We ran r2SCAN+rVV10 on CsNa3Sr4Cl12 [Im-3] and found that its average volume per atom is 30.2 Å^3/atom.
We ran r2SCAN on hexagonal Hf2N2S [P63/mmc] and found that its average volume per atom is 14.2 Å^3/atom.
When γ-CuI [F-43m] is calculated with HSE06+D3, the average volume per atom is 26.5 Å^3/atom. When it is measured, the volume is 29.08 Å³/atom (diffraction).
We ran r2SCAN+rVV10 on orthorhombic SnCd2As4 [Pnma] and found that its average volume per atom is 25.8 Å^3/atom.